Calculated properties

BaAg2ZrS4 (space group I222) | HSE06 with spin–orbit coupling | intrinsic Seebeck coefficient along the a axis at 900 K: 218 μV K⁻¹ | thermopower S (undoped, b direction, 900 K): 578 μV K⁻¹ | c-axis Seebeck coefficient αc (undoped, T = 900 K): 403 μV K⁻¹
demicheleite-(Br) (bismuth thiobromide) (space group No. 62) | DFT (PBEsol) | E_f: -0.56 eV per atom [measured: formation enthalpy -168 kJ/mol (at 298 K, from decomposition pressures)]
Gd2B3C2 (space group No. 65) | r2SCAN meta-GGA | volume: 12.4 Å³/atom
Mn6SbO12 (space group R-3) | r2SCAN meta-GGA | net spin moment: 0.00 μB/atom